## CeRhSn (P-62m, #189)
r2SCAN meta-GGA results
ΔE_hull: 0.0 meV/atom
cohesive energy: 5.15 eV atom⁻¹
DOS at EF: 1.43 per eV per atom
γ_band: 10.11 mJ/(mol K²)
D_calc: 9.13 g/cm³
formation energy per atom including spin-orbit coupling: -0.931 eV atom⁻¹
observed: Sommerfeld coefficient = 290.1 mJ/(mol K²) (ZrNiAl type, polycrystal, low-temperature saturation value of C/T, specific heat)

## MnFeIr2 (P4/mmm)
r2SCAN meta-GGA results
ΔE_hull: 43 meV/atom
cohesive energy: 5.83 eV atom⁻¹
DOS at EF: 0.43 per eV per atom
γ_band: 4.00 mJ/(mol K²)
D_calc: 15.21 g/cm³
formation energy per atom including spin-orbit coupling: -0.293 eV atom⁻¹

## TiTa3 (Immm, #71), at 8 GPa
PBEsol+DMFT results
Sommerfeld parameter γ: 16.276 mJ/(mol K²)

## CuPtI6 (C2/m, #12)
PBEsol+DMFT results
Sommerfeld parameter γ: 12.256 mJ/(mol K²)

## HfCr3Pt12 (P4/mmm)
r2SCAN meta-GGA results
ΔE_hull: 4 meV/atom
cohesive energy: 5.85 eV atom⁻¹
DOS at EF: 1.16 per eV per atom
γ_band: 43.7 mJ/(mol K²)
D_calc: 18.33 g/cm³
formation energy per atom including spin-orbit coupling: -0.516 eV atom⁻¹

## RhPt4, (110) film, about 9 Å thick ({210} on the underlying cubic axes), with Co for the outermost Pt
PBEsol+DMFT results
Sommerfeld parameter γ: 107.15 mJ/(mol K²)

## Ti3NbN4 (Pm-3m, #221)
r2SCAN meta-GGA results
ΔE_hull: 61 meV/atom
cohesive energy: 6.69 eV atom⁻¹
DOS at EF: 0.43 per eV per atom
γ_band: 8.08 mJ/(mol K²)
D_calc: 6.17 g/cm³

## Ti4IrZn (C2/m, #12)
r2SCAN meta-GGA results
ΔE_hull: 31 meV/atom
cohesive energy: 5.02 eV atom⁻¹
DOS at EF: 0.72 per eV per atom
γ_band: 10.14 mJ/(mol K²)
D_calc: 7.94 g/cm³
formation energy per atom including spin-orbit coupling: -0.465 eV atom⁻¹

## LaY (R-3m, #166)
r2SCAN meta-GGA results
ΔE_hull: 33 meV/atom
cohesive energy: 3.99 eV atom⁻¹
DOS at EF: 1.07 per eV per atom
γ_band: 5.06 mJ/(mol K²)
D_calc: 5.43 g/cm³

## La2ZnRhO6 (R-3)
r2SCAN meta-GGA results
ΔE_hull: 12 meV/atom
cohesive energy: 5.67 eV atom⁻¹
DOS at EF: 0.13 per eV per atom
γ_band: 3.0 mJ/(mol K²)
D_calc: 7.29 g/cm³

## MgZr4C3 (R-3m, #166)
r2SCAN meta-GGA results
ΔE_hull: 16 meV/atom
cohesive energy: 6.71 eV atom⁻¹
DOS at EF: 0.30 per eV per atom
γ_band: 5.60 mJ/(mol K²)
D_calc: 5.50 g/cm³

## HfTa3Cr4 (P4/mmm, #123)
PBEsol+DMFT results
Sommerfeld parameter γ: 34.176 mJ/(mol K²)

## Rh3Co4Pt (Pmm2, #25)
PBEsol+DMFT results
Sommerfeld parameter γ: 112.00 mJ/(mol K²)

## RuTlTeO6 (P312, #149)
PBEsol+DMFT results
Sommerfeld parameter γ: 62.460 mJ/(mol K²)

## TiCoNiZn (F-43m, #216)
r2SCAN meta-GGA results
ΔE_hull: 0.0 meV/atom
cohesive energy: 4.26 eV atom⁻¹
DOS at EF: 0.40 per eV per atom
γ_band: 3.76 mJ/(mol K²)
D_calc: 7.79 g/cm³

## Ti6Zn7 (R-3m, #166)
r2SCAN meta-GGA results
ΔE_hull: 17 meV/atom
cohesive energy: 3.21 eV atom⁻¹
DOS at EF: 0.60 per eV per atom
γ_band: 18.2 mJ/(mol K²)
D_calc: 6.29 g/cm³

## Pd3PtNi6 (Pm, #6), Pm configuration, 18% heteroatomic pairs
PBEsol+DMFT results
remark: doubtful: differences from other cells or methods may come from unequal k-meshes, smearings or other settings
Sommerfeld parameter γ: 167.4 mJ/(mol K²)

## LaCoSi2 (Cmcm, #63)
PBEsol+DMFT results
Sommerfeld parameter γ: 5.904 mJ/(mol K²)

## Al2SbAs (I-42d)
r2SCAN+rVV10 results
S_vib at 50 K: 13.2 J/(mol K)
S_vib at 100 K: 38.8 J/(mol K)
S_vib at 200 K: 84.0 J/(mol K)
S_vib at 298 K: 118.0 J/(mol K)
S_vib at 600 K: 183.6 J/(mol K)
S_vib at 1000 K: 233.6 J/(mol K)

## La2Zr2O7 pyrochlore
r2SCAN, harmonic, at constant volume results
r²SCAN-calculated harmonic lattice heat capacity Cv at 298 K: 222 J/(mol K)

## 15R-SiC (R3m)
r2SCAN meta-GGA results
mean atomic volume Vat (T = 300 K): 10.42 Å³/atom
density at room temperature: 3.19 g/cm³
bulk modulus without zero-point or thermal effects: 228 GPa
bulk modulus B at 0 K: 222 GPa
bulk modulus B at room temperature: 221 GPa
Cp(300 K): 26.8 J/(mol K)
observed: density = 3.21 g/cm³ (15R), bulk modulus = 224 GPa (15R, XRD); SiC (P3m1): volume = 10.33 Å³/atom (diffraction); SiC (phase not stated): heat capacity = 26.86 J/(mol K) (298 K)

## Y11In6Si4 (I4/mmm, #139)
r2SCAN meta-GGA results
ΔE_hull: 0.0 meV/atom
cohesive energy: 4.48 eV atom⁻¹
DOS at EF: 0.44 per eV per atom
γ_band: 21.6 mJ/(mol K²)
D_calc: 5.52 g/cm³

## CaAu2 (Imma)
r2SCAN meta-GGA results
heat capacity Cv at 50 K: 40.8 J/(mol K)
heat capacity Cv at 100 K: 61.8 J/(mol K)
heat capacity Cv at 200 K: 71.1 J/(mol K)
heat capacity Cv at 298 K: 73.2 J/(mol K)
heat capacity Cv at 600 K: 74.4 J/(mol K)
heat capacity Cv at 1000 K: 74.7 J/(mol K)

## Cs2CrAs2 (Ibam, #72)
r2SCAN+rVV10 results
ΔE_hull: 20 meV/atom
cohesive energy: 2.78 eV atom⁻¹
DOS at EF: 0.68 per eV per atom
γ_band: 8.00 mJ/(mol K²)
D_calc: 4.40 g/cm³

## CaLaNi17 (R3m, #160)
r2SCAN meta-GGA results
ΔE_hull: 20 meV/atom
cohesive energy: 4.56 eV atom⁻¹
DOS at EF: 0.96 per eV per atom
γ_band: 42.9 mJ/(mol K²)
D_calc: 8.19 g/cm³

## Mn4AuGeC2 (P-6m2)
r2SCAN meta-GGA results
ΔE_hull: 125 meV/atom
cohesive energy: 4.51 eV atom⁻¹
DOS at EF: 0.44 per eV per atom
γ_band: 8.24 mJ/(mol K²)
D_calc: 9.12 g/cm³
formation energy per atom including spin-orbit coupling: -0.080 eV atom⁻¹

## Ba2Pd5Ge4 (Cmce)
r2SCAN meta-GGA results
ΔE_hull: 0.0 meV/atom
cohesive energy: 4.35 eV atom⁻¹
DOS at EF: 0.37 per eV per atom
γ_band: 9.7 mJ/(mol K²)
D_calc: 7.84 g/cm³

## Hf2Fe7 (C2/m, #12)
PBEsol+DMFT results
Sommerfeld parameter γ: 156.60 mJ/(mol K²)

## TiRhAgSn (F-43m, #216)
PBEsol+DMFT results
Sommerfeld parameter γ: 3.400 mJ/(mol K²)

## LaCo2Pt2Si (Cmmm, #65)
PBEsol+DMFT results
Sommerfeld parameter γ: 42.528 mJ/(mol K²)

## Ti3V2N4(001) slab (C2/m, #12), 12.4 Å thin film
PBEsol+DMFT results
Sommerfeld parameter γ: 27.522 mJ/(mol K²)

## HfFeRhAl (F-43m), (110) surface, 4.3 Å film
PBEsol+DMFT results
Sommerfeld parameter γ: 18.344 mJ/(mol K²)